Compound; Space group; Case; lab value; Functional; Remark; Result
MnRhCoGe; F-43m; -; -; PBEsol; -; "elastic constant C12 185.8 GPa; elastic constant C44 109.9 GPa; largest spin moment on one atom 3.324 μB; magnetocrystalline anisotropy (positive for an easy axis) 0.000 meV/atom; magnetocrystalline anisotropy per volume (positive for an easy axis) 0.000 MJ/m³; orbital moment of the most magnetic element 0.022 μB"
RbAgSe4; P2_12_12_1; bromine substituting for selenium (Br_Se), site 4a at 0.19 0.86 0.1, in the growth that favours it most; -; r²SCAN+rVV10 with HSE06 band edges; -; formation energy with Fermi level in mid gap 1.27 eV
CsK2BAs2; C2/c; -; -; r²SCAN+rVV10; -; distance to the next valence band 0.13 eV
MgB7; Imma; -; -; r²SCAN; -; "Frohlich mass (hole) 1.2 m_e; Frohlich mass (electron) 0.68 m_e"
NaBr (100) [Fm-3m] on a Sb2AsS2 (20-1) [C2/m] substrate; -; -; -; r²SCAN+rVV10 with HSE06 band edges; -; "valence offset (film less substrate) -2.33 eV; conduction offset (film less substrate) 2.40 eV"
Hf2Cu4ZnAl; P-3m1; -; -; r²SCAN; -; "unscreened plasma energy of free electrons 3.61 eV; least unscreened plasma energy over polarisations 2.50 eV; lowest plasmon 14.48 eV; sunlight absorbed by an opaque piece 48 %; daylight through a 10 nm film 25 %; width of hyperbolic range 0.00 eV"
C7H14ClNS2Sn; P-1; -; -; r²SCAN+rVV10; -; "field gradient Vzz (N) -6.72 ×10²¹ V/m²; field gradient's asymmetry (N) 0.03; quadrupole coupling size (N) 3.32 MHz; highest NQR line (N) 2.51 MHz; field gradient Vzz (Sn) -38.2 ×10²¹ V/m²; field gradient's asymmetry (Sn) 0.40"
As2Se3; C2/m; -; -; HSE06 with spin-orbit coupling where it matters, at 300 K; -; density-of-states mass of the holes in HSE06 2.32 mₑ
Au5Sn; P-1; -; -; r²SCAN; -; "permittivity at 633 nm (ε1) -18; permittivity at 633 nm (ε2) 13"
SnO2; P1; -; -; PBEsol; -; "lattice constant a 5.746 Å; lattice constant b 8.260 Å; lattice constant c 8.286 Å"
SrCuAu4In2; R-3m; -; -; r²SCAN; -; "states at the Fermi level per eV per atom of its element (Sr 4d) 0.40; states at the Fermi level per eV per atom of its element (Cu 3d) 0.092; states at the Fermi level per eV per atom of its element (Au 5d) 0.079; states at the Fermi level per eV per atom of its element (In 5s) 0.11; states at the Fermi level per eV per atom of its element (In 5p) 0.50"
NbRhAs2; Pnma; -; -; r²SCAN; -; "field gradient Vzz (Nb) -3.74 ×10²¹ V/m²; field gradient's asymmetry (Nb) 0.07; quadrupole coupling size (Nb) 29.0 MHz; highest NQR line (Nb) 4.82 MHz; field gradient Vzz (Rh) -3.58 ×10²¹ V/m²; field gradient's asymmetry (Rh) 0.53"
Ni3IrZn; P21/c; -; -; r²SCAN; -; volume 11.8 Å³ per atom
Y2Mg2Cu15; R-3m; -; -; r²SCAN; -; "plasma frequency 4.95 eV; rms Fermi velocity 5.20 ×10⁵ m/s; resistivity times mean free path 11.2 ×10⁻¹⁶ Ω m²; lowest plasma frequency 4.91 eV; highest plasma frequency 4.98 eV; resistivity times mean free path along best axis 11.0 ×10⁻¹⁶ Ω m²"
CaSc2O4; Fd-3m; -; -; r²SCAN; -; "mean phonon frequency (Ca) 245 cm-1; mean phonon frequency (Sc) 280 cm-1; mean phonon frequency (O) 414 cm-1"
MgPbZn2Te4; Amm2; -; -; EV93; -; electron effective mass 0.22 electron masses
a-Se0.42As0.4Ge0.18; -; -; -; r²SCAN+rVV10; a learned potential made the glass; density 4.49 g/cm³
PbSnTeSe; Pmm2; -; -; HSE06; -; computed smallest direct gap 0.269 eV
Tb5Si3C; P63/mcm; -; -; r²SCAN; -; "mean Bader charge (Tb) 1.52 e; mean Bader charge (Si) -1.87 e; mean Bader charge (C) -1.98 e"
ordered BiOBr0.5I0.5; P4mm; -; BiOBr0.5I0.5 (alloy, P4/nmm): band gap = 1.86 eV (optical absorption edge); DD-r²SCANH; -; computed band gap 2.61 eV
HgReO4Cl; C2/m; -; -; r²SCAN+rVV10; -; electron effective mass 2.80 electron masses
Rb2BeMnS4; Fddd; -; -; r²SCAN+rVV10; -; distance to the next valence band of its spin 0.00 eV
La3NiPd; C2/m; (001) surface plane, Pd termination above La; -; r²SCAN; -; outer atoms move out from slab middle (Pd) -0.46 Å
CaHfGe2O7; C2; valence-band holes; -; r²SCAN+SOC; -; "Seebeck coefficient at 600 K (doping 1e+18 per cm³) 775 μV/K; Seebeck coefficient at 600 K (doping 1e+19 per cm³) 577 μV/K; Seebeck coefficient at 600 K (doping 1e+20 per cm³) 379 μV/K; Seebeck coefficient at 600 K (doping 1e+21 per cm³) 189 μV/K"
LaAg2InF8; P2/m; (10-1) surface plane, 2 F termination above 2 F and LaAg2In, from the bulk band edges; -; HSE06; -; surface ionization energy 8.20 eV
orthorhombic perovskite CaTiO3; -; chlorine substituting for oxygen (Cl_O), site 4c at 0.48 0.25 0.58; -; HSE06; "further charges may be stable; By its imaginary polar vibration the perfect crystal would distort at 0 K, and these numbers are for the undistorted form"; "transition level above valence band (+1/0) 3.92 eV; transition level below conduction band (+1/0) 0.00 eV"
CuV4O11; Cm; -; -; r²SCAN shifted to the HSE06 gap; -; "computed onset above band gap 0.34 eV; onset of direct absorption at 10 per μm 3.61 eV; direct absorption at 589 nm 0.00 per μm; efficiency of an ideal solar cell 0.5 μm thick by direct absorption 5.6 %"
Cs2SrF4; I4/mmm; -; -; PET-MAD-S 1.6 (machine-learned potential); without LO-TO splitting; highest zone-center phonon 369 cm⁻¹
Cu2FeTi3(PO4)6; P1; -; -; r²SCAN+U; -; "field gradient Vzz (Fe) 1.24 ×10²¹ V/m²; field gradient's asymmetry (Fe) 0.24"
cubic CaZrO3; -; -; volume = 12.99 Å³/atom (diffraction); PBE0; -; volume 13.8 Å³ per atom
LaMo2B6; Immm; -; -; r²SCAN; -; "elastic constant (C44) 183 GPa; elastic constant (C55) 180 GPa; elastic constant (C66) 210 GPa"
Ag5Sn; P-62m; -; -; HSE06; -; volume 18.6 Å³ per atom